First-principles data

Compound	Space group	measured	Method	Formation enthalpy [eV/atom]
Ag2 Cl8 Na1 Te1	P2/m	-	r2SCAN+rVV10	-0.91
Br1 F4 Ge4 I3	Cm	-	vdW-DF3-opt1	-1.39
H4 Nd1 Pd3	P6_3/mmc	-	r2SCAN+rVV10	-0.43
NdFeO3	Pnma	formation enthalpy = -1360 kJ/mol, or -2.819 eV/atom (compiled experimental thermochemistry)	revPBE	-2.20
K2TeAt6	I4/m	-	hybrid DFT (HSE06)	-1.05
Bi5 Nb3 O15	Pnc2	-	r2SCAN+rVV10	-2.13
B2 Fe5 Ti2 W1	P4/mbm	-	DFT (r2SCAN)	-0.24
La2 N3 Tc1	Immm	-	DFT (r2SCAN)	-1.19
Ni3 Ru1 Sc2	P6_3/mmc	-	DFT (r2SCAN)	-0.46
Mo1 Rh1 Ti3	Cmcm	-	DFT (r2SCAN)	-0.45
Ca2 Cu2 Mg3	C2/m	-	DFT (r2SCAN)	-0.11
Hf2 In3 Zr1	Cmmm	-	hybrid DFT (HSE06)	-0.30